First-principles data

compound & symmetry & case & method & remark & result & measured \\
\hline
trigonal AgMgCrF6 & #163 & - & HSE06 & - & ε∞ 2.25; n 1.50; birefringence Δn 0.021; below-bandgap Fresnel reflectance 0.040; optical polarizability 8.52 Å³ per formula unit & - \\
orthorhombic KMgRhF6 & #74 & - & r²SCAN & - & E_above_hull 16 meV atom⁻¹; E_coh per atom 4.25 eV/atom; density 3.46 g/cm3 & - \\
cubic NiAuSn & #216 & - & r²SCAN & - & lightness (L*) 80; color coordinate a* 1; b* value -2; CIELAB chroma C* 2 & - \\
monoclinic AuAs3O8 & #12 & - & SevenNet-0 (machine-learned potential) & - & lowest ω_opt(Γ) (< 0 if imaginary) 34.03 cm-1 & - \\
CaFe2O4-type BaGd2O4 & - & at a temperature of 300 K & r²SCAN & - & median speed of heat-carrying phonons along the highest-κ direction 1.9 km s⁻¹; median relaxation time of heat-carrying phonons along the highest-κ direction 6.0 ps & - \\
monoclinic ordered ZnGeAs0.5P1.5 & #5 & - & ensemble Monte Carlo (on r²SCAN's valleys corrected by HSE06) & - & drift velocity of electrons in an electric field of 100 kV/cm 0.72 10⁷ cm/s & - \\
orthorhombic CaPbMg14Te16 & #25 & - & r²SCAN & - & E_form -1.0 eV/atom & - \\
monoclinic BiZnO2Cl & #11 & - & r²SCAN+SOC & - & VB spin splitting 0.00 meV; VB spin-splitting coefficient α 0.00 eV Å; spin-orbit-induced spin splitting in the conduction band 0.00 meV; spin-splitting parameter α of the conduction band 0.00 eV Å & - \\
amorphous Si0.66La0.34O1.447N0.255 & - & - & r²SCAN+rVV10 & a learned potential made the glass & isochoric specific heat capacity from harmonic phonons at 100 K 0.197 J/g·K; isochoric specific heat capacity from harmonic phonons at 150 K 0.292 J/g·K; isochoric specific heat capacity from harmonic phonons at 200 K 0.368 J/g·K; isochoric specific heat capacity from harmonic phonons at 250 K 0.430 J/g·K; isochoric specific heat capacity from harmonic phonons at 300 K 0.481 J/g·K; isochoric specific heat capacity from harmonic phonons at 400 K 0.555 J/g·K & - \\
triclinic C20H14ClNO2 & #2 & - & r²SCAN+rVV10 shifted to the HSE06 gap & - & n(0) 1.91; ε∞ 3.64; n at 589 nm 2.03; birefringence in the long-wavelength limit 0.420; 589 nm birefringence 0.593; Vd 7.6 & - \\
UNi2Ru & P4/mmm & - & r²SCAN & - & U-6d N(EF) per eV per U atom 0.047; U-5f N(EF) per eV per U atom 1.32; Ni-3d N(EF) per eV per Ni atom 0.082; Ru-4d N(EF) per eV per Ru atom 0.074 & - \\
crystalline MoZrC2 on amorphous HfO2, with 2 interfacial O atoms per nm² & - & - & r²SCAN & a learned potential made the glass; this method failed its lab check & effective work function (EWF) 3.859 eV & - \\
NaBe4As3 & R-3m & - & r²SCAN & - & directional harmonic mean hole mass ⟨1/mh*⟩⁻¹ 0.337 mₑ & - \\
monoclinic Ge(SeO3)2 & #14 & Ge monovacancy (VGe) & r²SCAN with HSE06 band edges & - & N_unpaired (q = -3) 1; N_unpaired (q = -4) 0.00 & - \\
orthorhombic cesium arsenate (Cs3AsO4) & #44 & - & MACE-MPA-0+D3(BJ) (machine-learned potential) & - & incompressibility 25 GPa & - \\
W(110)/zircon-structured ZrSiO4(101) & - & - & r²SCAN+rVV10 & this method failed a lab check: a work of adhesion's change between two substrates & work of separation W_sep 1.76 J m-2; Wad (capped at 2γ_metal) 1.76 J m-2; equilibrium wetting angle θeq 123 ° & - \\
TlUF6 & Fm-3m & - & HSE06 & - & highest U on-site moment magnitude within atom-centered spheres 0.87 μB & - \\
LiTlZrCl6 & P-31c & - & r²SCAN+rVV10 & - & theoretical band gap 3.1 eV & - \\
monoclinic Mg3Se2Te & #9 & As-on-Se substitution (AsSe) (site 1 of 2), 1 of 16 replaced & SOGGA11-X & doubtful & theoretical maximum gap around the Fermi energy 2.717 eV & - \\
trigonal CsInBiH & #156 & - & sX-LDA & doubtful: the gap is so narrow that the bands may be crossed or inverted & theoretical direct band gap 0.125 eV & - \\
P-6m2 MoP(10-11) on I-42d AgGaTe2(110) & - & - & r²SCAN+rVV10 with HSE06 band edges & this method failed a lab check: a barrier's change between two metals on one substrate & electron barrier height 0.78 eV; hole barrier height 0.28 eV & - \\
triclinic C24H12B2N4S4 & #2 & at 0.5 gigapascals & vdW-DF3-opt1 & - & average volume per atom 11 Å³ per atom & C24H12B2N4S4 (P-1) at ambient pressure: volume = 12.65 Å³/atom (173 K, diffraction) \\
orthorhombic LiSi2P3 & #44 & [001], [100] shear strain component = +2.25% & HSE06 & - & theoretical band gap 0.8 eV & - \\
KDyMo2O8 & Pbcn & - & r²SCAN & - & 11 component of the elastic stiffness tensor in Voigt notation 108 GPa; 12 component of the elastic stiffness tensor in Voigt notation 21.2 GPa; 13 component of the elastic stiffness tensor in Voigt notation 29.2 GPa; 22 component of the elastic stiffness tensor in Voigt notation 33.5 GPa; 23 component of the elastic stiffness tensor in Voigt notation 24.6 GPa; 33 component of the elastic stiffness tensor in Voigt notation 73.7 GPa & - \\